Computed values

| Formula | Space group | System | Theory | Remark | Result | experiment |
|---|---|---|---|---|---|---|
| skippenite (Bi2TeSe2) | R-3m | - | HSE06+D3 | - | calculated min. direct gap 1.04 eV; density ρ 8.07 g/cm3; decomposition energy (negative if stable) 39 meV per atom | density = 7.94 g/cm³ (skippenite, calculated from X-ray cell); Bi2TeSe2 (alloy, R-3m): band gap = 0.25 eV (ARPES at 10-80 K) |
| Ba2MoO4 | Immm, no. 71 | - | r2SCAN+U | - | bulk modulus 122 GPa | - |
| RbAsCl6 | F-43m | - | r2SCAN+rVV10 | - | calculated band gap E_g 0.90 eV | - |
| BaSrSnBr6 | P42nm, no. 102 | - | r2SCAN+rVV10 | - | distance to the convex hull 98 meV per atom; cohesive energy per atom 3.68 eV atom⁻¹; density ρ 3.83 g/cm3; ΔE_f with SOC -1.835 eV atom⁻¹ | - |
| Bi3SbO2S4 | Cm | - | r²SCAN | doubtful | average electron effective mass 0.50 m_0 | - |
| Ga4NP2As(010) | Cm, no. 8 | 5.6 Å film | r²SCAN | - | specific surface energy 0.83 J/m² | - |
| ScRu2Si2 | I4/mmm, no. 139 | - | r²SCAN | - | ⟨ε_2^inter⟩ (800–2500 nm) 24 | - |
| Mo3RuB3 | Cmcm, no. 63 | - | r²SCAN | - | product of resistivity and electron mean free path along the least favourable axis 14.2 ×10⁻¹⁶ Ω m² | - |
| face-centered cubic Au(111) contact on monoclinic MgWO4(010) | - | - | r2SCAN+rVV10 with HSE06 band edges | this method failed a lab check: a barrier's change between two metals on one substrate | electron injection barrier 1.76 eV; hole injection barrier 3.05 eV | - |
| HfZrZnIn | I4/mmm | at 10 GPa | HSE06 | - | wavenumber of the lowest-lying optical phonon at the Brillouin zone centre (negative if imaginary) 89.34 cm⁻¹ | - |
| Ca2ErRuO6 | P21/c, no. 14 | - | r²SCAN | - | atomic volume 12.6 Å^3/atom | - |
| VTe | P4/nmm | - | r2SCAN+rVV10 | - | square root of the per-axis mean-square displacement (MSD) of V at 0 K 0.044 angstrom; square root of the per-axis mean-square displacement (MSD) of Te at 0 K 0.040 angstrom | - |
| Mn2PtS6 | C2/m, no. 12 | at 600 K | r2SCAN+rVV10 | - | a-axis lattice thermal conductivity 7.3 W/m·K; b-direction phonon thermal conductivity k_ph 30 W/m·K; κ_ph ∥ c 5.5 W/m·K | - |
| V2CoRh6 | Fmmm | - | r²SCAN | - | electric field gradient V_zz at V 0.29 ×10²¹ V/m²; V quadrupolar asymmetry parameter η_Q 0.87; absolute value of the nuclear quadrupole coupling constant of vanadium 0.366 MHz; highest pure quadrupole resonance frequency of vanadium 0.072 MHz; electric field gradient V_zz at Co -2.99 ×10²¹ V/m²; Co quadrupolar asymmetry parameter η_Q 0.68 | - |
| kesterite-type Cu2ZnGeTe4(001) grown on zinc-blende BN(100) | - | - | r2SCAN+rVV10 | - | work per unit area to separate the interface into two free surfaces 1.20 J/m²; minimum interfacial distance 1.92 angstrom; interfacial dipole energy 0.208 eV | - |
| amorphous-SiO2/mostly crystalline HfO2 interface with an oxide layer of In and Mg in a 75:25 ratio | - | - | r²SCAN | a learned potential made the glass | ΔV_T -0.276 V; thickness gain 2.149 angstrom; energy per cation relative to the crystalline oxide 0.302 eV | - |
| a-Ge0.31Te0.3Si0.22Se0.17 | - | - | r2SCAN+rVV10 | a learned potential made the glass | density ρ 4.492 g/cm3; Young modulus 29.566 GPa; average coordination number Z 3.070; mean nearest-neighbour bond distance 2.499 angstrom; ΔE_f -0.023 eV atom⁻¹ | - |
| NiC2N2SeS | Cm, no. 8 | -1.5% uniaxial strain along [010] | r2SCAN+SOC | - | net spin moment 0.29 Bohr magnetons per atom | - |
| La5Al2As | I4/mcm | - | r²SCAN | - | lanthanum 5d density of states at the Fermi energy per eV per lanthanum atom 1.04; lanthanum 4f density of states at the Fermi energy per eV per lanthanum atom 0.11; aluminum 3p density of states at the Fermi energy per eV per aluminum atom 0.33; arsenic 4s density of states at the Fermi energy per eV per arsenic atom 0.008; arsenic 4p density of states at the Fermi energy per eV per arsenic atom 0.092 | - |
| Y3SiTe2 | Immm, no. 71 | - | r2SCAN+rVV10 | - | modulus of rigidity 42.4 GPa; Young modulus 105 GPa; Poisson's ratio (μ) 0.24; density ρ 5.48 g/cm3; incompressibility K 67.1 GPa; universal anisotropy 0.91 | - |
| ordered MgSe0.8S0.2 | Immm, no. 71 | Va_{S} | r2SCAN with HSE06 band edges | further charges may be stable | E_ZPL (hole capture, initial charge +1) 1.98 eV; reorganization energy for hole capture by the q = +1 defect 0.74 eV; mean energy of the phonons coupled to hole capture by a centre of charge +1 29 meV; lower bound on the Huang–Rhys factor S for hole capture in charge state +1 25.3; ΔE_b (classical, nonradiative hole capture, q = +1) 0.52 eV; luminescence band maximum for radiative capture of a hole by the defect with charge +1 1.24 eV | - |
| TiAsS4 | P2/m, no. 10 | - | r2SCAN+rVV10 | metallic, and in good metals electrons carry most of the heat | ratio of bulk modulus to shear modulus 1.63; longitudinal acoustic velocity 4.52 km s⁻¹; transverse sound velocity 2.62 km s⁻¹; mean sound velocity v_m 2.91 km s⁻¹; T_D 319 K; glass limit of κ_lat 0.74 W/m·K | - |
| Mg2CrWO6 | P1, no. 1 | - | r2SCAN+U | without LO-TO splitting | maximum zone-center phonon frequency (no LO-TO splitting) 777 cm⁻¹ | - |
| Na17Al5O16 | Cm, no. 8 | - | r²SCAN | - | Al–O nearest-neighbor distance 1.74 angstrom; Na–O nearest-neighbor distance 2.21 angstrom | - |